Q: What does r2SCAN give for a slab model of the (001) surface of InPdMg3 (about 9 Å thick (on the ordered crystal's own axes), with Tl for the outermost In) (remark: doubtful)?
A: The work function is 4.0 eV.

Task: estimate the r²SCAN+U result for Ag6NiF8 [R-3].
Answer: field gradient Vzz (Ag) -5.78 ×10²¹ V/m², field gradient's asymmetry (Ag) 0.97, field gradient Vzz (Ni) -0.032 ×10²¹ V/m², field gradient's asymmetry (Ni) 0.00, quadrupole coupling size (Ni) 0.126 MHz and highest NQR line (Ni) 0.063 MHz

Task: estimate the r²SCAN+rVV10 result for C20H30F6FeP [#12].
Answer: mean Bader charge (Fe) 0.93 e, mean Bader charge (C) -0.07 e, mean Bader charge (P) 4.00 e, mean Bader charge (H) 0.05 e and mean Bader charge (F) -0.83 e

Task: estimate the r2SCAN result for ScS [P63/mmc].
Answer: volume 18 Å³ per atom
Experimentally, ScS (Fm-3m) has a volume of 17.23 Å³/atom (diffraction).

Q: What does PBEsol give for InGaBAlAs4 [#6] (on the lattice of InGaBAlP4)?
A: The lowest optical phonon at the zone centre (negative if imaginary) is -31.10 cm⁻¹.

Task: estimate the r²SCAN with HSE06 band edges result for an Al_Sn center in SnCuEr3S7 [#173] (in the growth that favours it most) (remark: further charges may be stable).
Answer: formation energy with Fermi level in mid gap 0.08 eV

Q: What does r2SCAN give for PdGa2Al8 [C2/m]?
A: The unscreened plasma energy of free electrons is 8.19 eV, the least unscreened plasma energy over polarisations is 7.57 eV, the lowest plasmon is 15.41 eV, the plasmonic quality −ε1/ε2 at 633 nm is 1.2, the sunlight absorbed by an opaque piece is 15 % and the daylight through a 10 nm film is 10 %.

Q: What does r²SCAN+rVV10 give for CdTl2SiSe4 [#121]?
A: The field gradient Vzz (Tl) is -9.04 ×10²¹ V/m², the field gradient's asymmetry (Tl) is 0.29, the field gradient Vzz (Cd) is -6.77 ×10²¹ V/m², the field gradient's asymmetry (Cd) is 0.00, the field gradient Vzz (Si) is -0.144 ×10²¹ V/m² and the field gradient's asymmetry (Si) is 0.00.

Q: What does CAM-B3LYP give for a Co_Ta center in trirutile VTa2O6 (1 in 8) (remark: not the ground state; doubtful)?
A: The calculated widest gap near the Fermi level is 4.301 eV.

Task: estimate the r²SCAN+U result for CaMnAl4SiO20P3H5 [#12].
Answer: largest spin moment within a sphere 4.22 μB

Task: estimate the HSE06 result for V_Te-H_i in zinc-blende cadmium telluride [#216].
Answer: metastable transition level above valence band (0/-1) 0.99 eV and metastable transition level below conduction band (0/-1) 0.53 eV

Task: estimate the r²SCAN+rVV10 result for In2Sr6ON [#225].
Answer: energy above hull 0.0 meV/atom, cohesive energy 3.55 eV/atom and density 4.59 g/cm³

Task: estimate the SevenNet-l3i5 (machine-learned potential) result for Pd3Co4 [#166].
Answer: elastic constant C44 54.94 GPa, Poisson's ratio (Hill average) 0.314, longitudinal speed of sound in a polycrystal 4.866 km/s, transverse speed of sound in a polycrystal 2.533 km/s and elastic Debye temperature 358.6 K

Task: estimate the r2SCAN result for CoTm2Ge2 [#12].
Answer: mean Bader basin volume (Tm) 15.9 Å³, mean Bader basin volume (Co) 16.6 Å³ and mean Bader basin volume (Ge) 22.8 Å³

Task: estimate the r2SCAN result for Zr2CrPt [P4/mmm].
Answer: calculated band gap 0.0 eV

Q: What does r²SCAN+U give for MnZn2TeO6 [#15]?
A: The mean Bader basin volume (Zn) is 10.6 Å³, the mean Bader basin volume (Mn) is 10.0 Å³, the mean Bader basin volume (Te) is 8.5 Å³ and the mean Bader basin volume (O) is 13.1 Å³.

Q: What does r²SCAN with HSE06 band edges give for a Li_i center in DyLi3Sb2 [#164] (in the growth that favours it most)?
A: The formation energy with Fermi level at valence band top (charge +1) is 0.62 eV and the formation energy with Fermi level at valence band top (charge 0) is 0.74 eV.

Task: estimate the PBEsol result for Pt3Ag2IrMo2 [#25].
Answer: volume 15 Å³ per atom

Q: What does r²SCAN with HSE06 band edges give for a N_O center in BeSeO3·H2O [#19] (site 4a at 0.09 0.09 0.08, in the growth that favours it most)?
A: The formation energy with Fermi level in mid gap is 3.37 eV.

Task: estimate the HSE06 result for CrMgSiO5 [#15].
Answer: sizes of the largest moments within atomic spheres (Cr) 1.74 μB and sizes of the largest moments within atomic spheres (O) 0.11 μB

Q: What does r2SCAN give for In3Sr2Ge2 [#12]?
A: The width of hyperbolic range is 0.00 eV and the mean interband ε2 from 800 to 2500 nm is 44.

Q: What does r2SCAN give for Zn2IrMg3 [#10]?
A: The nearest neighbours (Mg–Ir) is 2.70 Å and the nearest neighbours (Mg–Zn) is 2.71 Å.

Q: What does r2SCAN give for La6CoGe2S14 [P3]?
A: The energy above hull is 0.0 meV/atom, the cohesive energy is 5.20 eV/atom and the density is 4.55 g/cm³.
In the lab, La6CoGe2S14 (hexagonal, P63) shows a density of 4.607 g/cm³ (calculated from X-ray cell).

Task: estimate the r2SCAN result for Au2BaAs2 [#12].
Answer: interband ε2 (0.5 eV) 58, interband ε2 (0.75 eV) 31, interband ε2 (1 eV) 14, interband ε2 (1.25 eV) 11, interband ε2 (1.5 eV) 7.7 and interband ε2 (2 eV) 9.9